Simulation summary

1. Mg4CsAs3 (space group P4/mmm): PET-OMAD-S (machine-learned potential) lowest optical phonon at the zone centre (negative if imaginary) 41.83 cm⁻¹, mean linear thermal expansion coefficient at 300 K 19.58 10⁻⁶/K, thermal expansion coefficient across the c axis at 300 K 8.661 10⁻⁶/K, thermal expansion coefficient along the c axis at 300 K 41.41 10⁻⁶/K, mean Grüneisen parameter at 300 K 1.021, heat capacity at constant pressure at 300 K 190.16 J/(mol K)
2. PbCaTe2 (space group R-3m): DFT-r2SCAN lowest optical phonon at the zone centre (negative if imaginary) 52.66 cm⁻¹, mean linear thermal expansion coefficient at 300 K 17.57 10⁻⁶/K, thermal expansion coefficient across the c axis at 300 K 18.78 10⁻⁶/K, thermal expansion coefficient along the c axis at 300 K 15.16 10⁻⁶/K, mean Grüneisen parameter at 300 K 1.810, heat capacity at constant pressure at 300 K 100.56 J/(mol K)
3. PtS (space group P42/mmc): DFT-PBEsol lowest optical phonon at the zone centre (negative if imaginary) 107.2 cm⁻¹, mean linear thermal expansion coefficient at 300 K 3.483 10⁻⁶/K, thermal expansion coefficient across the c axis at 300 K 2.455 10⁻⁶/K, thermal expansion coefficient along the c axis at 300 K 5.538 10⁻⁶/K, mean Grüneisen parameter at 300 K 0.739, heat capacity at constant pressure at 300 K 43.16 J/(mol K); vs expt.: heat capacity 43.4 J/(mol K) (cooperite (B17), 298 K)
4. Al2InSb3 (space group I-4m2): DFT-r2SCAN lowest optical phonon at the zone centre (negative if imaginary) 50.25 cm⁻¹, mean linear thermal expansion coefficient at 300 K 4.979 10⁻⁶/K, mean Grüneisen parameter at 300 K 0.635, heat capacity at constant pressure at 300 K 139.86 J/(mol K), entropy at 298.15 K 215.82 J/(mol K)
5. LaSi2NbO8 (space group I-4m2): DFT-r2SCAN lowest optical phonon at the zone centre (negative if imaginary) 92.46 cm⁻¹, mean linear thermal expansion coefficient at 300 K 3.050 10⁻⁶/K, mean Grüneisen parameter at 300 K 0.704, heat capacity at constant pressure at 300 K 206.2 J/(mol K), entropy at 298.15 K 192.7 J/(mol K)
6. Ba2STe (space group R-3m): DFT-PBEsol lowest optical phonon at the zone centre (negative if imaginary) 72.24 cm⁻¹, mean linear thermal expansion coefficient at 300 K 14.05 10⁻⁶/K, mean Grüneisen parameter at 300 K 1.449, heat capacity at constant pressure at 300 K 99.28 J/(mol K), entropy at 298.15 K 179.76 J/(mol K)
7. Rb2TaNbO6 (space group R3m): DFT-PBEsol lowest optical phonon at the zone centre (negative if imaginary) 139.5 cm⁻¹, mean electronic relative permittivity 5.532, mean linear thermal expansion coefficient at 300 K 5.521 10⁻⁶/K, mean Grüneisen parameter at 300 K 0.811, heat capacity at constant pressure at 300 K 202.7 J/(mol K), entropy at 298.15 K 215.6 J/(mol K)
8. InAuMg (space group F-43m): DFT-PBEsol lowest optical phonon at the zone centre (negative if imaginary) 129.2 cm⁻¹, mean linear thermal expansion coefficient at 300 K 14.30 10⁻⁶/K, mean Grüneisen parameter at 300 K 1.729, heat capacity at constant pressure at 300 K 74.40 J/(mol K), entropy at 298.15 K 121.50 J/(mol K)
9. RuNb2 (space group I4/mmm): PET-OMAD-S (machine-learned potential) lowest optical phonon at the zone centre (negative if imaginary) 146.9 cm⁻¹, mean linear thermal expansion coefficient at 300 K 7.346 10⁻⁶/K, mean Grüneisen parameter at 300 K 1.871, heat capacity at constant pressure at 300 K 71.91 J/(mol K), entropy at 298.15 K 100.68 J/(mol K)
10. A15 PdV3: PET-OMAD-S (machine-learned potential) lowest optical phonon at the zone centre (negative if imaginary) 130.2 cm⁻¹, mean linear thermal expansion coefficient at 300 K 7.722 10⁻⁶/K, mean Grüneisen parameter at 300 K 1.677, heat capacity at constant pressure at 300 K 93.48 J/(mol K), entropy at 298.15 K 113.28 J/(mol K)
11. wurtzite zinc(II) selenide (ZnSe): DFT-PBEsol lowest optical phonon at the zone centre (negative if imaginary) 53.27 cm⁻¹, mean linear thermal expansion coefficient at 300 K 7.172 10⁻⁶/K, thermal expansion coefficient across the c axis at 300 K 7.385 10⁻⁶/K, thermal expansion coefficient along the c axis at 300 K 6.745 10⁻⁶/K, mean Grüneisen parameter at 300 K 0.798, heat capacity at constant pressure at 300 K 47.54 J/(mol K); vs expt.: ZnSe (F-43m): linear thermal expansion coefficient 7 10⁻⁶/K (300 K), Grüneisen parameter 0.75 (high-temperature value, thermal expansion), heat capacity 49 J/(mol K) (300 K); ZnSe (cubic, F-43m): linear thermal expansion coefficient 7 10⁻⁶/K
12. InSe (space group Pnnm): DFT-PBEsol lowest optical phonon at the zone centre (negative if imaginary) 35.02 cm⁻¹, mean linear thermal expansion coefficient at 300 K 3.429 10⁻⁶/K, mean Grüneisen parameter at 300 K 0.160, heat capacity at constant pressure at 300 K 48.30 J/(mol K), entropy at 298.15 K 85.42 J/(mol K); vs expt.: InSe (phase not stated): linear thermal expansion coefficient 12.4 10⁻⁶/K (along c, 300 K), heat capacity 49.8 J/(mol K) (powder, 298.15 K, average of two measurements); InSe (rhombohedral, R3m): standard entropy 81.6 J/(mol K) (298 K)
13. OsSb2 (space group Pnnm): DFT-r2SCAN lowest optical phonon at the zone centre (negative if imaginary) 98.75 cm⁻¹, mean linear thermal expansion coefficient at 300 K 6.124 10⁻⁶/K, mean Grüneisen parameter at 300 K 1.396, heat capacity at constant pressure at 300 K 71.70 J/(mol K), entropy at 298.15 K 102.39 J/(mol K)
14. RuSbAs (space group P21/c): PET-OMAD-S (machine-learned potential) lowest optical phonon at the zone centre (negative if imaginary) 66.86 cm⁻¹, mean linear thermal expansion coefficient at 300 K 9.065 10⁻⁶/K, mean Grüneisen parameter at 300 K 1.517, heat capacity at constant pressure at 300 K 71.67 J/(mol K), entropy at 298.15 K 101.31 J/(mol K)
15. La2SbAs (space group R-3m): PET-OMAD-S (machine-learned potential) lowest optical phonon at the zone centre (negative if imaginary) 97.88 cm⁻¹, mean linear thermal expansion coefficient at 300 K 17.64 10⁻⁶/K, mean Grüneisen parameter at 300 K 2.625, heat capacity at constant pressure at 300 K 101.76 J/(mol K), entropy at 298.15 K 178.20 J/(mol K)
16. Al2CuTi (space group P4/mmm): DFT-PBEsol lowest optical phonon at the zone centre (negative if imaginary) 163.0 cm⁻¹, mean linear thermal expansion coefficient at 300 K 11.50 10⁻⁶/K, mean Grüneisen parameter at 300 K 1.651, heat capacity at constant pressure at 300 K 91.84 J/(mol K), entropy at 298.15 K 102.72 J/(mol K)
17. Al2InP2Sb (space group Cm): DFT-PBEsol lowest optical phonon at the zone centre (negative if imaginary) 64.43 cm⁻¹, mean linear thermal expansion coefficient at 300 K 3.319 10⁻⁶/K, mean Grüneisen parameter at 300 K 0.454, heat capacity at constant pressure at 300 K 132.48 J/(mol K), entropy at 298.15 K 176.04 J/(mol K)
18. ScY3O (space group Pm-3m): DFT-PBEsol lowest optical phonon at the zone centre (negative if imaginary) 142.2 cm⁻¹, mean linear thermal expansion coefficient at 300 K 12.02 10⁻⁶/K, mean Grüneisen parameter at 300 K 1.432, heat capacity at constant pressure at 300 K 122.45 J/(mol K), entropy at 298.15 K 169.60 J/(mol K)
19. half-Heusler SnAlLi (space group F-43m): DFT-PBEsol lowest optical phonon at the zone centre (negative if imaginary) 260.1 cm⁻¹, mean linear thermal expansion coefficient at 300 K 14.38 10⁻⁶/K, mean Grüneisen parameter at 300 K 1.189, heat capacity at constant pressure at 300 K 68.94 J/(mol K), entropy at 298.15 K 89.19 J/(mol K)
20. Al2GaInSb4 (space group P-4m2): PET-OMAD-S (machine-learned potential) lowest optical phonon at the zone centre (negative if imaginary) 42.18 cm⁻¹, mean linear thermal expansion coefficient at 300 K 3.447 10⁻⁶/K, mean Grüneisen parameter at 300 K 0.378, heat capacity at constant pressure at 300 K 187.60 J/(mol K), entropy at 298.15 K 300.24 J/(mol K)
21. Pd2Nb (space group Immm): DFT-r2SCAN lowest optical phonon at the zone centre (negative if imaginary) 134.2 cm⁻¹, mean linear thermal expansion coefficient at 300 K 9.221 10⁻⁶/K, mean Grüneisen parameter at 300 K 2.274, heat capacity at constant pressure at 300 K 74.01 J/(mol K), entropy at 298.15 K 103.95 J/(mol K)
22. zirconium(IV) telluride (ZrTe2) (space group C2/m): DFT-PBEsol lowest optical phonon at the zone centre (negative if imaginary) 48.84 cm⁻¹, mean linear thermal expansion coefficient at 300 K 14.04 10⁻⁶/K, mean Grüneisen parameter at 300 K 1.135, heat capacity at constant pressure at 300 K 74.28 J/(mol K), entropy at 298.15 K 128.82 J/(mol K); vs expt.: ZrTe2 (P-3m1): heat capacity 74.1 J/(mol K) (298.15 K, low-temperature calorimetry), standard entropy 124.2 J/(mol K) (298.15 K, low-temperature calorimetry)
23. Ga2AsSb (space group Pmm2): PET-OMAD-S (machine-learned potential) lowest optical phonon at the zone centre (negative if imaginary) 43.47 cm⁻¹, mean linear thermal expansion coefficient at 300 K 6.462 10⁻⁶/K, mean Grüneisen parameter at 300 K 0.687, heat capacity at constant pressure at 300 K 94.80 J/(mol K), entropy at 298.15 K 147.92 J/(mol K)
24. SnPdTi6 (space group Pm-3): DFT-PBEsol lowest optical phonon at the zone centre (negative if imaginary) 120.2 cm⁻¹, mean linear thermal expansion coefficient at 300 K 10.04 10⁻⁶/K, mean Grüneisen parameter at 300 K 1.665, heat capacity at constant pressure at 300 K 195.20 J/(mol K), entropy at 298.15 K 248.08 J/(mol K)
25. PbAgSb (space group F-43m): PET-OMAD-S (machine-learned potential) lowest optical phonon at the zone centre (negative if imaginary) 67.03 cm⁻¹, mean linear thermal expansion coefficient at 300 K 10.77 10⁻⁶/K, mean Grüneisen parameter at 300 K 1.178, heat capacity at constant pressure at 300 K 74.73 J/(mol K), entropy at 298.15 K 163.17 J/(mol K)
26. CdPbAs2 (space group P-4m2): PET-OMAD-S (machine-learned potential) lowest optical phonon at the zone centre (negative if imaginary) 35.62 cm⁻¹, mean linear thermal expansion coefficient at 300 K 6.515 10⁻⁶/K, mean Grüneisen parameter at 300 K 0.676, heat capacity at constant pressure at 300 K 96.64 J/(mol K), entropy at 298.15 K 176.08 J/(mol K)
27. ZrLaB4 (space group P6/mmm): DFT-PBEsol lowest optical phonon at the zone centre (negative if imaginary) 146.5 cm⁻¹, mean linear thermal expansion coefficient at 300 K 5.458 10⁻⁶/K, thermal expansion coefficient across the c axis at 300 K 5.015 10⁻⁶/K, thermal expansion coefficient along the c axis at 300 K 6.345 10⁻⁶/K, mean Grüneisen parameter at 300 K 1.201, heat capacity at constant pressure at 300 K 105.30 J/(mol K)
28. Ti2N2O (space group Cmc21): DFT-PBEsol lowest optical phonon at the zone centre (negative if imaginary) 106.6 cm⁻¹, mean linear thermal expansion coefficient at 300 K -4.739 10⁻⁶/K, mean Grüneisen parameter at 300 K -0.779, heat capacity at constant pressure at 300 K 88.80 J/(mol K), entropy at 298.15 K 88.85 J/(mol K), mean electronic relative permittivity 6.027
29. ZrCu2In (space group Fm-3m), at 4 GPa: DFT-PBEsol lowest optical phonon at the zone centre (negative if imaginary) 145.1 cm⁻¹, mean linear thermal expansion coefficient at 300 K 10.57 10⁻⁶/K, mean Grüneisen parameter at 300 K 1.862, heat capacity at constant pressure at 300 K 97.96 J/(mol K), entropy at 298.15 K 144.40 J/(mol K)
30. CdTa3 (space group Cmmm): DFT-r2SCAN lowest optical phonon at the zone centre (negative if imaginary) 45.37 cm⁻¹, mean linear thermal expansion coefficient at 300 K 8.466 10⁻⁶/K, mean Grüneisen parameter at 300 K 1.843, heat capacity at constant pressure at 300 K 100.68 J/(mol K), entropy at 298.15 K 162.96 J/(mol K)
31. elemental silicon (Si) (space group Ia-3): DFT-r2SCAN lowest optical phonon at the zone centre (negative if imaginary) 175.0 cm⁻¹, mean Grüneisen parameter at 300 K 0.427, heat capacity at constant pressure at 300 K 20.29 J/(mol K), entropy at 298.15 K 19.97 J/(mol K); vs expt.: Si (Fd-3m): heat capacity 19 J/(mol K) (293 K), standard entropy 18.7 J/(mol K) (298.2 K, heat capacity integration); Si (diamond, Fd-3m): Grüneisen parameter 0.44
32. Mo2TaTi (space group F-43m): DFT-r2SCAN lowest optical phonon at the zone centre (negative if imaginary) 160.2 cm⁻¹, mean linear thermal expansion coefficient at 300 K 6.737 10⁻⁶/K, mean Grüneisen parameter at 300 K 1.726, heat capacity at constant pressure at 300 K 97.68 J/(mol K), entropy at 298.15 K 129.36 J/(mol K)